formula & space group & case & experimental value & method & result \\
\hline
trigonal ordered Cs$_{0.5}$Li$_{1.5}$O & P$\bar{3}$m1, No. 164 & - & - & GGA-PBE & lowest zone-centre optic mode frequency (negative when imaginary) -46.44 cm⁻¹ \\
cubic TcMnGa$_2$ & Fm$\bar{3}$m, No. 225 & - & - & r2SCAN meta-GGA & bulk elastic modulus 157 GPa \\
cubic calcium chloride (CaCl$_2$) & Fm$\bar{3}$m, No. 225 & - & CaCl2 (Pnnm): volume = 28.09 Å³/atom (diffraction) & GGA-PBE & V/N 25.2 A^3/atom \\
trigonal BaAlGeH & P3m1, No. 156 & - & - & r2SCAN meta-GGA & calculated E$_{gap}$ 1.02 eV \\
cubic Na$_2$Be(CN$_2$)$_2$ & Pn$\bar{3}$m, No. 224 & - & - & GGA-PBEsol & heat of formation -0.45 eV/atom \\
orthorhombic Cs$_2$CaO$_2$ & Ibam, No. 72 & - & - & GGA-PBE & ρ 4.39 g/cc; decomposition energy (negative if stable) 100 meV per atom; cohesion energy 3.58 eV/atom \\
rhombohedral Y$_5$PdTe$_4$ & R$\bar{3}$m, No. 166 & compare: mixture & - & RPBE against the same mixture & RPBE reaction energy for formation from the competing phases 40 meV per atom \\
half-Heusler MgPtSb & - & - & - & r2SCAN+rVV10 & heat of formation -0.76 eV/atom \\